According to DFT-r2SCAN, Ca3WN4 [Pmn21, no. 31] has a bulk modulus B of 77.5 GPa.
At the DFT-HSE06 level, paraelectric BaAl2O4 (+1.5% uniaxial deformation along [1-100]) shows a calculated band-gap energy of 5.6 eV. Experimentally, BaAl2O4 (P63) has an optical gap of 6.5 eV (roughly, at 10 K, by ultraviolet excitation spectroscopy, on a powder).
According to DFT-r2SCAN, SrGeOSe2 [P212121, no. 19] has an elastic stiffness constant C11 of 36.8 GPa, an elastic stiffness constant C12 of 12.5 GPa, an elastic stiffness constant C13 of 14.4 GPa, an elastic stiffness constant C22 of 62.8 GPa, an elastic stiffness constant C23 of 17.6 GPa and an elastic stiffness constant C33 of 41.4 GPa.
At the DFT-r2SCAN level, SrCuSi4O10 [P4/ncc, no. 130] shows an E_f of -2.8 eV per atom.
At the DFT-r2SCAN level, Pt2AuZn4 [Cmmm, no. 65] shows a real part of the relative permittivity at 633 nm of -7.9 and an imaginary part of the relative permittivity at 633 nm of 14.
According to DFT-r2SCAN, Ta6Rh5Ir [Immm, no. 71] has an imaginary part of the interband dielectric function at 0.5 eV of 44, an imaginary part of the interband dielectric function at 0.75 eV of 23, an imaginary part of the interband dielectric function at 1 eV of 17, an imaginary part of the interband dielectric function at 1.25 eV of 13, an imaginary part of the interband dielectric function at 1.5 eV of 13 and an imaginary part of the interband dielectric function at 2 eV of 23.
According to DFT-r2SCAN, CaPd4Si2 [P42/mnm, no. 136] has an unscreened free-carrier plasma energy ħω_p of 4.56 eV, a lowest of the three principal unscreened plasma energies of 4.15 eV, an energy of the lowest-lying plasmon of 14.41 eV, a localised surface plasmon Q factor (−ε_1/ε_2) for 633 nm light of 0.60, a solar absorptance of an opaque sample of 36 % and a luminous transmittance of a 10 nm thick film of 31 %.
According to rev-vdW-DF2, the Ge_i (q = 0) defect in GeSb4S7 [P-3m1, no. 164] (36-atom supercell, elemental reference states) has a formation energy of 1.6 eV.
At the r²SCAN with HSE06 band edges level, the F_O defect in Li4SeO5 [C2/c, no. 15] (8f (0.18, 0.33, 0.66), growth conditions giving the lowest defect formation energy) shows a defect formation energy ΔH_D,q (q = +1, E_F = E_V) of -1.44 eV, a defect formation energy ΔH_D,q (q = 0, E_F = E_V) of 1.53 eV and a defect formation energy ΔH_D,q (q = -1, E_F = E_V) of 5.08 eV.
According to DFT-r2SCAN, the (10-13) surface of YPt2Al [P63/mmc] has a surface energy γ of 1.5 J m⁻².
At the DFT-r2SCAN level, LiNbO3-type LiOsO3 [R3c] shows a VB1–VB2 splitting in the spin channel of the VBM of 0.19 eV.
According to DFT-r2SCAN, beta-Zr [Im-3m, no. 229] has a volume per atom of 23 A^3/atom. Measurements on it find a volume of 23.72 Å³/atom (diffraction).